Calculated properties

According to r2SCAN, Ca2Cu3AlSi4 in P-4m2 has a Drude plasma frequency of 4.84 eV, a v_F,rms of 8.41 ×10⁵ m/s, a resistivity–mean free path product (ρλ) of 18.3 ×10⁻¹⁶ Ω m², a minimum plasma frequency of 2.08 eV, a highest plasma frequency ω_p in any direction of 5.75 eV and a ρ_0λ along the best axis of 13.1 ×10⁻¹⁶ Ω m². At the r2SCAN level, MgFe3C in R-3m shows an elastic stiffness C11 of 271 GPa, an elastic stiffness C12 of 80.5 GPa, an elastic stiffness C13 of 82.4 GPa, an elastic stiffness C33 of 226 GPa, an elastic stiffness C44 of 91.6 GPa and an elastic stiffness C14 of 19.0 GPa. At the r2SCAN+rVV10 level, Sr-åkermanite (Sr2MgSi2O7) in #113 shows a cell volume per atom of 14 Å³/atom. As measured, Sr2MgSi2O7 (P-421m) has a volume of 13.81 Å³/atom (293 K, diffraction). At the r2SCANh level, a Mn substitutional on Fe in As1 Fe1 O6 Sr2 in #87 (1 of 4 replaced) (remark: not the ground state) shows a theoretical maximum gap around the Fermi energy of 1.542 eV, a theoretical energy separation between the highest filled and lowest empty states of 1.542 eV, a M_tot per cell of 19 μ_B and a maximum local spin moment of 4.102 μ_B.